Calculated properties

- SnInFe2O6 (P1, No. 1): r2SCAN+U volume 11.5 Å³ per atom
- PuNp6O12 (P-1, No. 2): r2SCAN+U volume 15.5 Å³ per atom
- Cd4Pd4La3 (Immm, No. 71): r2SCAN volume 23.1 Å³ per atom
- In2Se3 (C2/m), no spin: r2SCAN+rVV10 volume 27.1 Å³ per atom [experimental value: In2Se3 (R-3m): volume 27.85 Å³/atom (diffraction)]
- Co0.5Ga0.5Pt3 (Pm-3m), random alloy: r2SCAN volume 14.7 Å³ per atom
- Al2AsSb (P3m1, No. 156), +1% biaxial strain in the (0001) plane: r2SCAN volume 26.5 Å³ per atom
- Cs4CeNp3Se8 (R-3m): r2SCAN+rVV10 volume 34.2 Å³ per atom
- BaLi2Te2 (I4/mmm, No. 139): r2SCAN+rVV10 volume 28.2 Å³ per atom
- GaPdW4S8 (F-43m, No. 216): r2SCAN volume 18.2 Å³ per atom
- NbPt2 (I4/mmm): r2SCAN volume 16.2 Å³ per atom [experimental value: NbPt2 (Immm): volume 15.60 Å³/atom (diffraction)]
- barium hydride iodide (P4/nmm, No. 129): r2SCAN+rVV10 volume 28.5 Å³ per atom [experimental value: volume 28.73 Å³/atom (diffraction)]
- corundum-type vanadium sesquioxide, -0.5% biaxial strain in the (11-20) plane: PBEsol (remark: doubtful) volume 9.4 Å³ per atom [experimental value: unstrained V2O3 (R-3c): volume 9.91 Å³/atom (diffraction)]
- zinc tin antimonide (F-43m, No. 216): r2SCAN+rVV10 volume 31.0 Å³ per atom
- Sc3Hf2AlRh6 (Immm), -3.6% biaxial strain in the (010) plane: MACE-MPA-0 (machine-learned potential) volume 16.1 Å³ per atom
- CuCoSb (P4/nmm, No. 129): r2SCAN volume 15.6 Å³ per atom
- Ga6Cu6Sr (Immm, No. 71): r2SCAN volume 14.8 Å³ per atom
- La4Au3O4Cl (Amm2): r2SCAN volume 20.6 Å³ per atom
- carbon dioxide-III (Cmce, No. 64), at 2 GPa: PET-OMat-S+D3(BJ) (machine-learned potential) volume 12.9 Å³ per atom [experimental value: CO2 (Pa-3) at ambient pressure: volume 14.82 Å³/atom (150 K, diffraction)]
- ZnAgMg3 (Cmcm, No. 63): r2SCAN volume 18.7 Å³ per atom
- Ca0.75La0.25Ni2Ge2 (I4/mmm), random alloy: r2SCAN volume 16.6 Å³ per atom
- GaHgZnV (Pmma, No. 51): r2SCAN volume 15.7 Å³ per atom
- BaLa2MgS5 (I4/mcm), +2% uniaxial strain along [110]: r2SCAN volume 25.2 Å³ per atom
- GaCu3Pd4 (I4/mmm, No. 139): r2SCAN volume 13.4 Å³ per atom
- C13H24N2O (P2/c, No. 13): r2SCAN+rVV10 volume 7.5 Å³ per atom